Calculated properties

According to DFT (r2SCAN), Mn(SO4)F (#15) has a calculated least direct gap of 0.76 eV.
According to PBEsol, quasi-harmonic to first order, Pa2OsAs (#166) has a mean linear thermal expansion at 300 K by PBEsol of 6.5 10⁻⁶/K, a mean linear thermal expansion from 300 to 1000 K by PBEsol of 7.0 10⁻⁶/K and a mean Grüneisen parameter at 300 K by PBEsol of 1.41.
According to r²SCAN+U+rVV10, FeH2BO3(OH) (P-1) has a density of 2.80 g/cm³ and an energy above competing phases of 1 meV/atom.
At the DFT (r2SCAN) level, Tl3VS4 (thallium vanadium sulfide) (#217) (temperature: 600, doping: 21) shows a conductivity mass with 10²¹ electrons per cm³ at 600 K of 3.00 mₑ, a complexity factor with 10²¹ electrons per cm³ at 600 K of 2.0, a peak power factor with electrons at 600 K for 10 fs along the best axis of 37.3 μW/(cm K²), a conductivity mass with 10²¹ holes per cm³ at 600 K of 2.61 mₑ, a complexity factor with 10²¹ holes per cm³ at 600 K of 3.0 and a peak power factor with holes at 600 K for 10 fs along the best axis of 50.1 μW/(cm K²).
According to DFT (PBEsol), IrCuBe2 (#225) has a resistivity at 300 K of a square wire 8 nm wide of 16.9 μΩ cm.
At the DFT (PBE) level, Fe2NiGa (#129) shows a largest atomic moment of 2.57 μB, a magnetisation of 1.18 T, a size of the spin polarisation at Fermi level of 1 % and a lead of parallel spins over the best other order of 46 meV per magnetic atom. Experimentally, Fe2NiGa (inverse Heusler, Hg2CuTi type, F-43m) has a saturation moment per atom of 1.222 μB (SQUID magnetometry).
At the hybrid DFT (HSE06) level, cubic cadmium fluoride shows a calculated smallest direct gap of 5.788 eV. Experiment gives it a smallest direct gap of 8.7 eV.
According to rev-vdW-DF2, a two-dimensional (2D) nanosheet of SiH (#164) (3 layers) has a cleavage energy of 0.20 J/m2.
According to revTPSS, ordered Ga0.5Al0.5As (#156) (+3.6% uniaxial strain along [0001], other dimensions held) has an energy relative to the unstrained cell of 12.82 meV/atom and a uniaxial stress, positive in tension of 4.865 GPa.
At the DFT (r2SCAN) level, Ba2Pd2In (Fdd2) shows a net magnetic moment of 0.00 μB/atom.
At the PET-OMAD-S (machine-learned potential) level, VNbCP (#160) shows a shear modulus (Hill average) of 93.44 GPa, a Young's modulus (Hill average) of 244.4 GPa, an elastic constant C11 of 327.6 GPa, an elastic constant C12 of 122.5 GPa, an elastic constant C13 of 173.6 GPa and an elastic constant C33 of 318.1 GPa.
At the PET-MAD-S 1.6+D3(BJ) (machine-learned potential) level, a two-dimensional (2D) nanosheet of SnSSe (#8) (2 layers) shows a cleavage energy of 0.30 J/m2.
According to DFT (r2SCAN), NbZn2 (#227) has a Poisson's ratio (Hill average) of 0.241, a longitudinal speed of sound in a polycrystal of 5.838 km/s, a transverse speed of sound in a polycrystal of 3.410 km/s and an elastic Debye temperature of 459.4 K.
According to spin-polarised G0W0 from HSE06 (with PBE+U's spin-orbit coupling added), CrAsO4 (chromium arsenate) (#109) (start: HSE06) has a band gap by G0W0 from HSE06 with spin-orbit coupling of 2.59 eV, a splitting of the conduction edge between the spins by G0W0 from HSE06 with spin-orbit coupling of 0.00 eV and a margin from the conduction edge up to the lowest empty d level by G0W0 from HSE06 with spin-orbit coupling of 2.05 eV.
According to DFT (r2SCAN), LuCo3O6 (#19) has a density of 7.92 g/cm³, an energy above competing phases of 1 meV/atom and a cohesive energy of 5.51 eV/atom.
At the PBEsol+D3(BJ) level, the neutral phosphorus vacancy (V_P) in cubic silicon diphosphide (24-atom cell, P-rich) (remark: doubtful: it includes the strain energy of another functional's geometry) shows a formation energy of 2.42 eV.
At the DFT-LDA level, rock-salt strontium telluride (#225) (+2.4% biaxial strain in the (110) plane, other dimensions held) shows a calculated smallest direct gap of 2.599 eV. As measured, unstrained SrTe (Fm-3m) has a smallest direct gap of 3.6 eV (optical spectroscopy).
At the EAM (force field) level, L10 titanium aluminide (at 2 GPa) shows a lowest optical phonon at the zone centre (negative if imaginary) of 282.8 cm⁻¹.
According to GFN1-xTB (tight binding), ordered AlAs0.5P0.5 (#115) (2 + 2 superlattice) has a volume of 21.5 Å³/atom.
According to DFT (r2SCAN), Zr3Co3Zn3H2 (#189) has a largest atomic moment of 1.24 μB, a magnetisation of 0.00 T, a size of the spin polarisation at Fermi level of 0.0 % and a lead of parallel spins over the best other order of -28 meV per magnetic atom.
According to DFT (PBEsol), Co2BeSi (Fm-3m) has a net magnetic moment of 0.00 μB/atom.
At the evGW0 from r²SCAN level, α-sodium aluminate (#166) shows a least direct gap by evGW0 of 8.85 eV.
According to PET-MAD-S 1.6 (machine-learned potential), Ru2RhPt (#99) has a lowest optical phonon at the zone centre (negative if imaginary) of 104.0 cm⁻¹.
At the DFT (r2SCAN) level, rutile tin dioxide shows a density of 6.90 g/cm³, an energy above competing phases of -514 meV/atom and a cohesive energy of 4.85 eV/atom. As measured, it has a density of 6.99 g/cm³ and a cohesive energy of 4.76 eV per atom (heats of formation).